hybrid DFT (HSE06) predicts that BaPdGeSi2 in I4mm has a theoretical band gap of 0.00 eV. hybrid DFT (HSE06) gives Ba2PdHfO6 in Fm-3m a theoretical band gap of 2.89 eV. r²SCAN+D3(BJ) gives a sheet of Sr2ZnO2I2 in I4/mmm (1 layer) a theoretical band gap of 2.17 eV. DFT (r2SCAN) predicts that Ag2InSnSb2 in R3m (uniaxial strain ∥ [0001]: -2.25%, transverse dimensions constant) has a theoretical band gap of 0.00 eV. DFT (r2SCAN) predicts that Pt14AlGe in P4/mmm has a theoretical band gap of 0.00 eV. HSE06, corrected for spin-orbit coupling predicts that scheelite-type PbWO4 has a theoretical band gap of 4.30 eV. In the lab, it shows an optical gap of 3.8 eV (Urbach fit of room-temperature absorption edge). DFT-LDA gives Re3Si in Fm-3m a theoretical band gap of 0.00 eV. HSE06+D3 predicts that ordered InTe0.5S0.5 in R3m has a theoretical band gap of 1.03 eV.